Computed values

Task: estimate the vdW-DF3-opt2 result for trigonal I2 Si1 Th2 [P3̄m1, no. 164].
Answer: exfoliation energy (E_exf) 15.64 meV Å⁻²

Q: What does r2SCAN give for monoclinic Ni1 Pd1 Zn4 [C2/m, no. 12]?
A: The 3d-projected electron count per Ni site in the occupied bands is 9.1, the centroid of the occupied Ni 3d PDOS (E_F = 0) is -1.70 eV, the 4d-projected electron count per Pd site in the occupied bands is 9.6, the centroid of the occupied Pd 4d PDOS (E_F = 0) is -3.61 eV, the 3d-projected electron count per Zn site in the occupied bands is 10 and the centroid of the occupied Zn 3d PDOS (E_F = 0) is -7.76 eV.

Q: What does r2SCAN give for NZP-type CaTi₄(PO₄)₆ (calculated at 300 K)?
A: The frequency at 50% cumulative lattice thermal conductivity is 86 1/cm.

Q: What does HSE06 + SOC give for hole carriers in tetragonal B1 Ca1 N1 Pd1 [P4/nmm, no. 129]?
A: The Seebeck coefficient at 300 K and a carrier concentration of 1e+18 cm⁻³ is -33 μV K⁻¹, the Seebeck coefficient at 300 K and a carrier concentration of 1e+19 cm⁻³ is 4 μV K⁻¹, the Seebeck coefficient at 300 K and a carrier concentration of 1e+20 cm⁻³ is 139 μV K⁻¹ and the Seebeck coefficient at 300 K and a carrier concentration of 1e+21 cm⁻³ is 39 μV K⁻¹.

Q: What does r2SCAN give for orthorhombic B6 La1 Mn2 [Immm, no. 71]?
A: The B_0 is 192 GPa.

Q: What does PBEsol+DMFT give for tetragonal Al1 Co5 In2 [I4/mmm, no. 139]?
A: The largest paramagnetic-state d-shell local moment at long times is 1.782 μ_B and the largest equal-time local magnetic moment of any d shell is 1.947 μ_B.

Task: estimate the a dielectric-dependent hybrid + SOC result for the junction between LaScO3 and PbHf0.5Zr0.5O3, coherently strained to (001)-oriented PbHf0.5Zr0.5O3.
Answer: valence band offset (first layer relative to the second layer) -0.784 eV, calculated E_g(first layer) 6.064 eV and calculated E_g(second layer) 3.490 eV

Task: estimate the r2SCAN+rVV10 result for Ca5Sb2Te2 [Cmce].
Answer: calculated bandgap energy 0.99 eV

Task: estimate the r2SCAN result for In6AsO12 [R-3].
Answer: Fermi-level density of states 0.47 per eV per atom

As measured, PbBr2 (Pnma) has a volume of 30.34 Å³/atom (diffraction).
Q: What does rev-vdW-DF2 give for PbBr2 [R-3m]?
A: The mean atomic volume is 35.4 Å³/atom.

Task: estimate the r2SCAN result for α-Pt₂Si.
Answer: calculated bandgap energy 0.00 eV

Task: estimate the r2SCAN result for trigonal F6 Ga1 Nb1 [P312, no. 149] (under biaxial strain of -0.8% in the (0001) plane) (remark: doubtful: it relaxed to a cell whose proportions differ from the given one's by over 8%).
Answer: lowest ω_opt(Γ) (< 0 if imaginary) -56.99 1/cm, average high-frequency dielectric constant 2.555, static refractive index n(0) averaged over directions 1.598 and signed birefringence (n_ε − n_ω) 0.071

Q: What does r2SCAN give for Mg2V2O7 [P-1]?
A: The frequency of the most intense Raman mode is 901 1/cm, the strongest Raman peak area as % of total spectral area is 19, the absolute Raman efficiency of the dominant peak is 330 ×10⁻⁹ per cm per sr, the total Raman scattering efficiency is 1700 ×10⁻⁹ per cm per sr and the mean optical dielectric constant is 3.76.

Task: estimate the r2SCAN+rVV10 result for hexagonal C2 N1 Ta4 [P6₃/mmc, no. 194].
Answer: heat of formation -0.87 eV atom⁻¹

Task: estimate the r2SCAN result for monoclinic Bi2 In1 O6 Rh1 [P2₁/c, no. 14].
Answer: m_e* 0.83 m_0

Q: What does r2SCAN+rVV10 give for Na3CeSn2Se6 [C2/m]?
A: The N(E_F) with SOC is 0.48 per eV per atom.

Q: What does PBEsol give for Ti7FeN2 [Fm-3m] (remark: not the ground state)?
A: The net magnetic moment μ is 0.17 μB/atom.

Q: What does r2SCAN+rVV10 give for monoclinic B1 Se3 Tl3 [P2₁/m, no. 11]?
A: The average on-site harmonic force constant for thallium is 26 N/m, the average on-site harmonic force constant for boron is 229 N/m and the average on-site harmonic force constant for selenium is 113 N/m.

Task: estimate the r2SCAN+rVV10 result for LiAgAl2Te4 [I-4].
Answer: G-modulus 16 GPa and Young's modulus (Y) 42 GPa

Task: estimate the r2SCAN result for GdBi2O4Br [P4/mmm].
Answer: energy separation to the next valence band of the same spin 0.00 eV

Q: What does r2SCAN give for orthorhombic Rh2 Sc7 Se2 [Imm2, no. 44]?
A: The mean atomic volume is 20.2 Å³/atom.

Task: estimate the r2SCAN result for orthorhombic Co3 Pd1 Rh1 [Cmcm, no. 63].
Answer: magnetisation μ_0M 1.31 T and degree of spin polarisation at the Fermi energy -61 %

Task: estimate the r2SCAN+U+rVV10 result for orthorhombic Cl6 In2 Na1 V1 [Pnnm, no. 58].
Answer: net magnetic moment μ 0.00 μB/atom

Q: What does r2SCAN+U+rVV10 give for monoclinic Ag1 Br6 Na1 V1 [C2, no. 5]?
A: The E_above_hull is 44 meV atom⁻¹ and the volumetric mass density is 4.39 g/cm^3.

Task: estimate the r2SCAN+rVV10 result for monoclinic Cd1 Rb2 Te4 U1 [P2/m, no. 10].
Answer: magnitude of m_s(U) with SOC 2.09 μ_B and net μ_spin (SOC) 1.93 μB per formula unit

Q: What does r2SCAN+rVV10 with HSE06 band edges give for the ZnS(110) (F4̄3m)/BaWO₄(001) (I4₁/a) heterojunction?
A: The valence band offset (film relative to the substrate) is 2.48 eV and the conduction band offset (film relative to the substrate) is -0.33 eV.

Task: estimate the r2SCAN result for monoclinic Cd2 Ir3 Sr6 Zn1 [Cm, no. 8].
Answer: D(E) averaged from about 0.4 eV below to about 0.4 eV above E_F 0.581 states/eV per atom, G_H 8.03 GPa, E_Hill 21.70 GPa, maximum zone-centre vibrational frequency of the computational cell 216.0 1/cm, ΔE_mix vs. R3m Sr₂IrZn and R3m Sr₂IrCd -2.226 meV atom⁻¹ and ν_H 0.352

Task: estimate the r2SCAN+rVV10 result for orthorhombic O6 Sn2 Zr1 [Pbcn, no. 60].
Answer: mean atomic volume 12.0 Å³/atom

Q: What does r2SCAN give for hexagonal Ga1 Mg1 Pr1 [P6̄2m, no. 189]?
A: The ε_2 at 3 eV excluding the intraband (Drude) term is 12 and the ε_2 at 5 eV excluding the intraband (Drude) term is 6.6.

Task: estimate the r2SCAN result for Zr4RhCu [P4/mmm].
Answer: free-carrier plasma frequency 3.62 eV, RMS Fermi velocity 4.07 ×10⁵ m/s, product of electrical resistivity ρ and carrier mean free path λ 16.1 ×10⁻¹⁶ Ω m², smallest intraband plasma frequency 2.77 eV, maximum plasma energy ħω_p 3.97 eV and ρλ product along the best axis 13.3 ×10⁻¹⁶ Ω m²

Task: estimate the r2SCAN result for rhombohedral Ge1 S1 Sc2 [R3̄m, no. 166].
Answer: B_0 85 GPa

Task: estimate the r2SCAN+rVV10 result for Al₂O₃(100) (C2/m)/BaHCl(001) (P4/nmm).
Answer: work per unit area to separate the interface into two free surfaces 0.27 J/m², shortest distance across the interface 2.66 Å and interfacial dipole -0.10 eV